hexagonal TiMnInC (P6$_3$mc, No. 186) by PBEsol -> volume 13.3 Å³/atom
cubic Al$_3$BN$_4$ (P$\bar{4}$3m, No. 215) by PBEsol -> volume 9.2 Å³/atom
cubic Y$_3$Tl (Pm$\bar{3}$m, No. 221), +0.75% (111) biaxial strain by LDA -> volume 26.3 Å³/atom
tetragonal NdCuSi (P4/nmm, No. 129) by BEEF-vdW (remark: doubtful: the cell isn't fully relaxed) -> volume 20.0 Å³/atom; vs experiment: NdCuSi (P63/mmc): volume = 20.01 Å³/atom (diffraction)